TiBe12 (I4/mmm, Z = 2, powder, 303 K, X-ray diffraction) by measurement -> conventional cell volume 228 Å³
KEuGe2O6 (C2/c, 120 atoms per cell, 293 K, diffraction) by measurement -> conventional cell volume 1770 Å³
CuC2ON8H2 (C2/c, Z = 4, 153 K, diffraction) by measurement -> conventional cell volume 577 Å³
Na3PaF8 (I4/mmm, Z = 2, 100 K, diffraction) by measurement -> conventional cell volume 321 Å³
Bi2Te3 (tellurobismuthite, R-3m, Z = 3, hexagonal axes) by measurement -> conventional cell volume 507 Å³
TbTl (CsCl type, Pm-3m, Z = 1, 298 K) by measurement -> conventional cell volume 53 Å³
Sr4Mn3Cl2O8 (I4/mmm, 34 atoms per cell, diffraction) by measurement -> conventional cell volume 482 Å³
KC4O5N3H4 (P21/c, Z = 4, 298 K, diffraction) by measurement -> conventional cell volume 760 Å³
Cu3Al (DO_3, Fm-3m, Z = 4) by measurement -> conventional cell volume 199 Å³
C10H6NO (P-1, Z = 2, diffraction) by measurement -> conventional cell volume 347 Å³
K2SiF6 (K2PtCl6 type, Fm-3m, Z = 4) by measurement -> conventional cell volume 546 Å³
H10C4BrNO (P21/c, 68 atoms per cell, 173 K, diffraction) by measurement -> conventional cell volume 628 Å³
BaH2O2 (Pnma, 100 atoms per cell, 150 K, diffraction) by measurement -> conventional cell volume 1270 Å³
K2TiSi6O15 (P-1, Z = 1, diffraction) by measurement -> conventional cell volume 317 Å³
K2IrBr6 (Fm-3m, 36 atoms per cell, powder XRD) by measurement -> conventional cell volume 1100 Å³
CdSe (P63mc, Z = 2, 300 K) by measurement -> conventional cell volume 112 Å³
MgB9N (R-3m, hexagonal axes, 66 atoms per cell, 293 K, diffraction) by measurement -> conventional cell volume 526 Å³
Na2MgSn (P63/mmc, 8 atoms per cell, 293 K, diffraction) by measurement -> conventional cell volume 223 Å³
TmVO4 (zircon, I41/amd, Z = 4) by measurement -> conventional cell volume 313 Å³
TiN (rock-salt, Fm-3m, 8 atoms per cell, annealed at 1700 C) by measurement -> conventional cell volume 77 Å³
LaCd (Pm-3m, Z = 1, diffraction) by measurement -> conventional cell volume 60 Å³
C10H12N (P-1, 46 atoms per cell, 293 K, diffraction) by measurement -> conventional cell volume 434 Å³
Cs3Nb2S11 (P21/c, Z = 4, diffraction) by measurement -> conventional cell volume 1890 Å³
NiH14C6N6Cl2 (Pbca, Z = 4, 293 K, diffraction) by measurement -> conventional cell volume 1130 Å³